Calculated properties

rhombohedral bismuth magnesium rhodium oxide (BiMg2RhO6) (space group R3) by DFT-r2SCAN → slope of Eg versus pressure 16.1 meV/GPa, calculated band gap volume deformation potential -2.58 eV, calculated aV (lowest direct gap) -2.44 eV, bulk modulus 160 GPa
monoclinic Au10ZnIn6 intermetallic (space group C2/m) by DFT-r2SCAN → Au 5d electron count per atom (filled states) 9.7, DOS-weighted average of E − EF over occupied Au 5d states -4.78 eV, Zn 3d electron count per atom (filled states) 10, DOS-weighted average of E − EF over occupied Zn 3d states -7.73 eV, In 5s electron count per atom (filled states) 1.4, DOS-weighted average of E − EF over occupied In 5s states -5.73 eV
Cu2InGaTe2Se2 (space group C2), Co on Cu's site, site 2b at 0 0.27 0.5 by r2SCAN+rVV10 with HSE06 band edges (remark: further charges may be stable) → zero-phonon line for electron capture in charge state +1 0.53 eV, Franck–Condon shift for electron capture at charge +1 0.14 eV, average vibrational quantum for electron capture by a centre of charge +1 16 meV, Huang–Rhys factor S (lower bound, electron capture, q = +1) 8.5, classical ΔEb for nonradiative electron capture at charge +1 0.27 eV, Eem (radiative e⁻ capture, initial charge +1) 0.39 eV
tetragonal yttrium bismuth selenide (Y5Bi4Se) (space group I4/m) by r2SCAN+rVV10 → elongation of the equilibrium morphology 1, ECS flatness 1.02, ⟨γ⟩_Wulff 0.65 J/m^2, nanoparticle formation energy (size 5 nm) -1.134 eV/atom, Wulff shape sphericity Ψ 0.81
monoclinic cesium potassium tin oxide (CsKSn2O3) (space group C2) by AK13 → calculated direct band gap 2.751 eV
RbPO3 (space group P21/c) by DFT-r2SCAN → modulus of rigidity (G) 13.6 GPa, tensile modulus 35.0 GPa, transverse contraction ratio 0.29, mass per unit volume 3.05 g cm⁻³, bulk modulus 26.2 GPa, elastic anisotropy (universal index) 1.9
tetragonal BGa4P5 (space group I-4m2) by DFT-PBEsol → electron band mass 0.32 m0
monoclinic AgO4Te (space group P2_1/c), at 300 K by DFT-r2SCAN → phonon frequency at 50% of cumulative κ_lat (grain size 100 nm) 93 1/cm, phonon frequency at 90% of cumulative κ_lat (grain size 100 nm) 207 1/cm
tetragonal Zr4Cu3Zn intermetallic (space group P4/mmm) by DFT-r2SCAN → μ0M 0.23 T, degree of spin polarisation at the Fermi energy -40 %
tetragonal strontium nickel gallium germanide (SrNiGaGe2) (space group I-4m2) by DFT-r2SCAN → wavelength at the reflectance minimum 410 nm, reflectivity at the dip wavelength 39 %
LaNiSi (space group I41md) by DFT-r2SCAN → median phonon energy weighted by contribution to the resistivity at 77 K 12 meV
tetragonal Ge2In2O7 (space group I4_1/amd), Mo substitutional on In (Mo_In), 1 in 8 by DFT-PBEsol (remark: doubtful: the moment doesn't fit the electron count, so bands are partly filled on this k-mesh) → total spin moment ms of the cell 2.891 μB, largest local magnetic moment (spin contribution) 2.345 μB
ZrTi2Si6 (space group C222) by DFT-r2SCAN → mass per unit volume 4.395 g cm⁻³, avg. NN distance rNN 2.586 angstrom, lattice parameter along the a axis 4.851 angstrom, unit-cell edge length b 8.301 angstrom, cell parameter along the c axis 6.671 angstrom, average Ti-site bond length (10 nearest neighbors) 2.716 angstrom
TiNbSe4 (space group P-3m1) by PBEsol+DMFT → largest long-lived d-shell local moment in the paramagnetic state 0.178 μB, max. instantaneous d moment 1.708 μB, quasiparticle mass enhancement factor m*/mb 1.130
(11-20)-oriented rhombohedral ordered Cd0.8Zn0.2Se surface (space group R3m), terminated by Cd4ZnSe5 over Cd4ZnSe5, from the bulk band edges by r2SCAN+rVV10 → surface EA 4.87 eV
MFM-300(In) (C16H8In2O10) by r2SCAN+rVV10 → volume per atom 20.7 Å^3/atom
monoclinic calcium copper scandium telluride (CaCuScTe3) (space group C2/m) by r2SCAN+rVV10 → mean Bader basin volume V_Bader of Ca 14.6 Å^3, mean Bader basin volume V_Bader of Cu 16.9 Å^3, mean Bader basin volume V_Bader of Sc 11.8 Å^3, mean Bader basin volume V_Bader of Te 39.1 Å^3
rhombohedral zirconium mercury carbide (Zr3Hg2C2) (space group R-3m) by DFT-r2SCAN → net magnetization 0.00 Bohr magnetons per atom
hexagonal perovskite Cl3CsCu (space group P6_122) by DFT-HSE06 → optical permittivity ε_opt 3.14, refractive index (RI) 1.77, n_max − n_min 0.092, sub-gap reflectivity R 0.078, αel 13.1 Å³ per formula unit [experiment: refractive index = 1.75 (powder, at 589 nm, in the basal plane, grain immersion)]
La3Rh3Sn (space group Cmcm) by DFT-r2SCAN → tin electric field gradient (Vzz) 5.32 ×10²¹ V/m², ηQ(Sn) 0.01
monoclinic Mg4Pd2Au3 intermetallic (space group C2/m) by DFT-r2SCAN → palladium electric field gradient (Vzz) 5.55 ×10²¹ V/m², ηQ(Pd) 0.61, modulus of the palladium nuclear quadrupole coupling e²Qq/h 88.6 MHz, highest zero-field quadrupole resonance frequency of the Pd nuclei 25.0 MHz
HfTa3Mn8 (space group P3m1) by r2SCAN + spin-orbit coupling → spin magnetisation 0.35 T
TaRh3 (space group P63/mmc), on the lattice of TaCo3 by SevenNet-0 (machine-learned potential) → elastic tensor component C44 57.02 GPa, νH 0.469, aggregate compressional wave velocity VP 8.987 km/s, isotropic aggregate VS 2.160 km/s, elastic Debye temperature θD 321.0 K
rhombohedral bismuth scandium sulfide (BiScS3) (space group R3c), electron transport by HSE06 + spin-orbit coupling → Seebeck coefficient at 300 K and a carrier concentration of 1e+18 cm⁻³ -522 uV/K, Seebeck coefficient at 300 K and a carrier concentration of 1e+19 cm⁻³ -325 uV/K, Seebeck coefficient at 300 K and a carrier concentration of 1e+20 cm⁻³ -135 uV/K, Seebeck coefficient at 300 K and a carrier concentration of 1e+21 cm⁻³ -51 uV/K
orthorhombic Hf2N2S (space group Immm) by DFT-r2SCAN → % change in a per 1% change in cell volume 0.28, percentage b-axis strain at 1% volumetric strain 0.25, percent expansion of the c axis for 1% volume expansion 0.47
tetragonal Cu2GeSiSr2 (space group P4mm) by optB86b-vdW → volume per atom 21.9 Å^3/atom
Ag3In2Sn2 (space group C2/m) by DFT-r2SCAN → shortest nearest-neighbor distance 2.862 angstrom
(0001)-oriented trigonal BaMgNa2O8P2 surface (space group P-3) by DFT-r2SCAN → surface energy γ 0.76 J/m^2
α-quartz SiO2 (space group P3221), Mg on Si's site next to S on O's site by PBE0 (remark: Mg_Si–S_O(+1) may not be converged) → metastable trap level Et − Ev (+/2+) 3.00 eV, metastable trap level Et − Ev (0/+) 3.00 eV
hexagonal gallium vanadium sulfide (GaVS2) (space group P-6m2) by DFT-r2SCAN → gallium electric field gradient (Vzz) -0.59 ×10²¹ V/m², ηQ(Ga) 0.00, modulus of the gallium nuclear quadrupole coupling e²Qq/h 2.43 MHz, highest zero-field quadrupole resonance frequency of the Ga nuclei 1.22 MHz, vanadium electric field gradient (Vzz) -3.42 ×10²¹ V/m², ηQ(V) 0.00
Y2NiIrZn (space group Imm2) by DFT-r2SCAN (remark: metallic, and in good metals electrons carry most of the heat) → ratio of bulk to shear moduli (K/G) 3.15, compressional wave velocity 4.30 km/s, transverse wave speed cT 2.03 km/s, average elastic wave velocity vm 2.29 km/s, Debye temp. 254 K, minimum lattice contribution to the thermal conductivity 0.65 W/(m·K)
Ba2MnZn2As2O2 (space group I4/mmm), (103) surface, ending in half a plane of MnO over Ba by DFT-r2SCAN → isotropic surface stress f (tensile positive) 1.0 N/m